Calculated properties

- Er2MnIr3 in P63/mmc: r2SCAN (remark: 4f moments left out) highest magnetic moment on any atom 3.41 μB, volume magnetization μ0M 0.00 T, magnitude of the spin polarization at the Fermi level 0.00 %, energy advantage of parallel spin alignment over the best alternative arrangement -81 meV per magnetic atom
- lithium metavanadate (LiVO3) in Pbcn: DD-RSH-CAM calculated band gap Eg 6.65 eV [experiment: LiVO3 (C2/c): band gap = 3.1 eV (powder, 295 K, diffuse reflectance)]
- Cr3CoIr12 in P4/mmm: r2SCAN E_f -0.17 eV atom⁻¹
- RbCeFeS3 in Cmcm: r²SCAN+rVV10 volume magnetization μ0M 0.22 T, spin polarization of the density of states at the Fermi level -100 %
- CaIrPtSi2 in P4/nmm: r2SCAN calculated band gap Eg 0.00 eV
- YScNi2 in Fm-3m: r2SCAN occupation n_4d per Y atom 2.5, occupied Y 4d band center relative to the Fermi level -2.34 eV, occupation n_3d per Sc atom 1.8, occupied Sc 3d band center relative to the Fermi level -2.05 eV, occupation n_3d per Ni atom 8.9, occupied Ni 3d band center relative to the Fermi level -1.94 eV
- KNpV2O8 in C2/m: HSE06 calculated band gap Eg 2.81 eV
- Ni67W17Zr16 metallic glass: r2SCAN (remark: a learned potential made the glass) material density 10.671 g/cm³, formation energy E_f -0.087 eV atom⁻¹